Task: estimate the r2SCAN meta-GGA result for CsCa4P2As (P4/mmm).
Answer: density 2.534 g/cm³, mean distance to the nearest neighbour 3.028 Å, lattice constant a 5.018 Å, lattice constant c 11.20 Å and mean distance from the Ca site to its 4 nearest neighbours 2.943 Å

Task: estimate the r2SCAN+U+rVV10 result for CoSnF7 (No. 148).
Answer: formation energy -2.4 eV per atom

Task: estimate the MACE-MPA-0 (machine-learned potential) result for Nb4Co6SiGe (P-6m2) (2 + 2 superlattice).
Answer: volume 13 Å³ per atom

Q: What does r2SCAN meta-GGA give for LaCo6Ge4 (No. 187)?
A: The field gradient Vzz (La) is -5.56 ×10²¹ V/m², the field gradient's asymmetry (La) is 0.04, the quadrupole coupling size (La) is 27.7 MHz and the highest NQR line (La) is 5.93 MHz.

Q: What does r2SCAN+U give for ZnV2O4 (No. 88)?
A: The distance to the next valence band of its spin is 0.00 eV.

Q: What does r2SCAN+SOC give for holes in KNa2BN2 (I4/mmm)?
A: The Seebeck coefficient at 300 K (doping 1e+18 per cm³) is 762 μV/K, the Seebeck coefficient at 300 K (doping 1e+19 per cm³) is 564 μV/K, the Seebeck coefficient at 300 K (doping 1e+20 per cm³) is 366 μV/K and the Seebeck coefficient at 300 K (doping 1e+21 per cm³) is 174 μV/K.

Task: estimate the r2SCAN+rVV10 result for the (10-10) surface of Mg4CdTe5 (P3m1) (ending in Mg5Te5 over Mg3Cd2Te5 and, on the other side, ending in Mg3Cd2Te5 over Mg5Te5).
Answer: mean surface energy 0.41 J/m² and mean tensile surface stress averaged over directions 0.1 N/m

Q: What does r2SCAN meta-GGA give for Mg8AgSn2 (No. 12)?
A: The nearest neighbours (Mg–Ag) is 2.77 Å and the nearest neighbours (Mg–Sn) is 2.95 Å.

Task: estimate the r2SCAN meta-GGA result for Cu2CdGeS4 (copper cadmium germanium sulfide) (No. 31) (12 GPa).
Answer: volume 18 Å³ per atom
As measured, Cu2CdGeS4 (Pmn21) at ambient pressure has a volume of 19.85 Å³/atom (diffraction).

Q: What does r2SCAN meta-GGA give for Ca2Cu2In (No. 71)?
A: The permittivity at 633 nm (ε1) is -12 and the permittivity at 633 nm (ε2) is 8.5.

Task: estimate the r2SCAN meta-GGA result for Nb2RuRh4Pt (No. 139).
Answer: bulk modulus 280 GPa

Task: estimate the r2SCAN+U result for Rb4YPu3O12 (No. 71).
Answer: electrons per atom (filled shells, Rb 4p) 5.9, band centre from the valence band top (filled shells, Rb 4p) -9.24 eV, electrons per atom (filled shells, Y 4d) 1.2, band centre from the valence band top (filled shells, Y 4d) -2.93 eV, electrons per atom (filled shells, Pu 6d) 1.6 and band centre from the valence band top (filled shells, Pu 6d) -3.33 eV

Q: What does r2SCAN meta-GGA give for a (001) slab of Au2Ga5 (~10 Å thick, indexed on the ordered crystal's axes, outermost Au replaced by Cu)?
A: The calculated band gap is 0.0 eV.

Q: What does r2SCAN+D3(BJ) give for a 2D form of ordered In0.5Ga0.5Se (parallel-stacked bilayer, Se on top of Ga)?
A: The binding energy of the two layers is 0.248 J/m².

Q: What does r2SCAN+D3(BJ)-ATM give for a neutral H interstitial defect (H_i) in MgLaRu (No. 157) (27-atom supercell, elemental reference states)?
A: The formation energy is -0.8 eV.

Task: estimate the r2SCAN+SOC result for WMoCuAl9 (No. 149).
Answer: density of states within about 0.4 eV of the Fermi level 0.448 states/eV per atom

Task: estimate the r2SCAN meta-GGA result for Rb4CaU3O12 (Im-3m).
Answer: energy above hull 0.0 meV/atom, cohesive energy 5.83 eV/atom, density 6.55 g/cm³ and formation energy with spin-orbit coupling -3.082 eV/atom

Task: estimate the r2SCAN+SOC result for n-type conduction in TmAuGe (No. 186) (remark: The undoped crystal's own electrons and holes change the coefficient by 10 μV/K or more up to 10²¹ per cm³ at 300 K, up to 10²¹ at 600 K and up to 10²¹ at 900 K, and the second set's often at heavier doping and lower temperature too. Those values hang on the overlap, and on giving electrons and holes the same relaxation time. r2SCAN can close a real gap).
Answer: Seebeck coefficient at 300 K (doping 1e+18 per cm³) -39 μV/K, Seebeck coefficient at 300 K (doping 1e+19 per cm³) -41 μV/K, Seebeck coefficient at 300 K (doping 1e+20 per cm³) -53 μV/K and Seebeck coefficient at 300 K (doping 1e+21 per cm³) -67 μV/K

Task: estimate the r2SCAN+rVV10 with HSE06 band edges result for a Sb vacancy defect (v_Sb) in KCdSb (No. 129) (under the most favorable growth conditions for the defect) (remark: further charges may be stable).
Answer: formation energy with Fermi level in mid gap 1.16 eV

Task: estimate the GGA-PBEsol result for Ba3Lu2O7 (No. 139).
Answer: lowest optical phonon at the zone centre (negative if imaginary) 52.39 cm⁻¹

Task: estimate the r2SCAN meta-GGA result for LaFe2Al (No. 51).
Answer: net magnetic moment 0.0 μB per atom

Q: What does DFT-LDA give for MgPbGeO4 (No. 26) (remark: doubtful: the cell isn't fully relaxed)?
A: The volume is 12 Å³ per atom.

Q: What does r2SCAN meta-GGA give for the (001) surface of Mn5Ga6 (No. 71) (t_film = 11.8 Å)?
A: The density of states within about 0.2 eV of the Fermi level is 0.506 states/eV per atom, the spin polarisation near the Fermi level is -31.60 % and the largest spin moment on one atom is 3.991 μB.

Task: estimate the r2SCAN meta-GGA result for CoPt2Zn (No. 47).
Answer: field gradient Vzz (Co) -4.49 ×10²¹ V/m², quadrupole coupling size (Co) 45.6 MHz, highest NQR line (Co) 9.23 MHz, field gradient Vzz (Zn) -2.10 ×10²¹ V/m² and field gradient's asymmetry (Zn) 0.44

Task: estimate the r2SCAN meta-GGA result for Ag6Au5 (No. 12).
Answer: resistivity times mean free path along worst axis 17.0 ×10⁻¹⁶ Ω m²

Q: What does r2SCAN+rVV10 give for BiPS4 (bismuth tetrathiophosphate) (No. 14)?
A: The mean electron effective mass is 0.81 electron masses.

Q: What does r2SCAN+U give for SrBi4Fe5O15 (No. 1)?
A: The electron mass (at 5° from a) is 0.75 m_e and the electron mass (at 3° from b) is 2.3 m_e.

Task: estimate the r2SCAN+SOC result for electrons in Sr5OS4 (I4).
Answer: highest power factor over relaxation time (300 K) 11 ×10¹⁰ W/(m K² s), highest power factor over relaxation time (600 K) 28 ×10¹⁰ W/(m K² s) and highest power factor over relaxation time (900 K) 44 ×10¹⁰ W/(m K² s)

Task: estimate the HSE06 hybrid DFT result for Mg5(BO3)3F (No. 62).
Answer: electronic permittivity 2.62, refractive index 1.62, birefringence 0.034, reflectance below the gap 0.056 and electronic polarisability 14.1 Å³ per formula unit

Q: What does HSE06 hybrid DFT give for Pb3S2Se (No. 15) (-0.8% (001) biaxial strain)?
A: The volume is 27 Å³ per atom.

Task: estimate the an index that was given by hand result for Sc2SiTe (No. 166) (gap: HSE06, wavelength: 193, period: 100, width: 30, height: 150) (remark: with an index that was given by hand).
Answer: wire-grid extinction ratio at 193 nm 13.3 dB, wire-grid transmittance at 193 nm 27 %, film's refractive index n at 193 nm 1.15 and film's extinction coefficient k at 193 nm 1.96

Task: estimate the r2SCAN+rVV10 shifted to the HSE06 gap result for Tl3AgS2 (No. 12).
Answer: refractive index at long wavelengths 3.16, electronic permittivity 10.0, refractive index at 589 nm 3.96, birefringence at long wavelengths 0.241, birefringence at 589 nm 0.696 and onset of direct absorption at 1 per μm 1.67 eV